First-principles data

ZrO2 in Pnma by r2SCAN + SOC => valence-band spin splitting Δv 0.00 meV, k-linear spin-splitting coefficient of the valence band 0.00 eV Å, spin splitting of the conduction band 0.00 meV, spin-splitting strength α in the conduction band 0.00 eV Å
(N2O)(SO2F2)2(012) surface in P1 by r2SCAN+rVV10 => specific surface energy 0.10 J/m2
Fe3Zn4 in I4/mmm by r2SCAN => worst-axis resistivity scaling figure of merit ρ0 × λ 15.8 ×10⁻¹⁶ Ω m², transport spin polarization Pt 70 %
paraelectric thiourea (CH4N2S) by r2SCAN+D3(BJ) (remark: without LO-TO splitting) => highest-frequency Γ mode without LO–TO splitting 3560 cm^-1 [observed: highest zone-centre phonon 3377 cm⁻¹ (powder, FTIR transmission)]
Fe2TiO5 in Cmcm by r2SCAN+U => averaged Fe self-IFC 255 N/m, averaged Ti self-IFC 343 N/m, averaged O self-IFC 208 N/m
SrSbAs in Cmm2 by r2SCAN+rVV10 => density of states at the Fermi level with spin-orbit coupling 0.27 per eV per atom
Th3P4-type La3S4 by r2SCAN => Re εr at 633 nm wavelength 4.8, dielectric loss factor ε″ at 633 nm wavelength 2.3
ordered Ba0.25Sr0.25Ca0.5Au in R-3m by r2SCAN => Re εr at 633 nm wavelength -6.1, dielectric loss factor ε″ at 633 nm wavelength 6.2
BaTe in P63/mmc by r2SCAN+rVV10 => energy above the convex hull 81 meV per atom, energy of cohesion 4.40 eV atom⁻¹, crystal density 5.04 g/cc, formation energy per atom including spin-orbit coupling -2.026 eV atom⁻¹ [observed: BaTe (Fm-3m): cohesive energy 707 kJ/mol (heats of formation), density 5.13 g/cm³ (298 K), formation enthalpy -64.4 kcal/mol (298 K)]
MgTiIrPt in I-4m2 by r2SCAN => lattice parameter along the a axis 4.165 Å, c lattice constant 6.921 Å, crystal density 12.71 g/cc, mean nearest-neighbour distance 2.708 Å
InAl2AsSb2 in Imm2 by HISS => calculated min. direct gap 1.829 eV, harmonic average of the effective mass of holes over crystal directions 0.192 m0
Ti2VAl3 in Cmmm by r2SCAN => maximum integrated spin magnetization within an atomic sphere 1.54 μB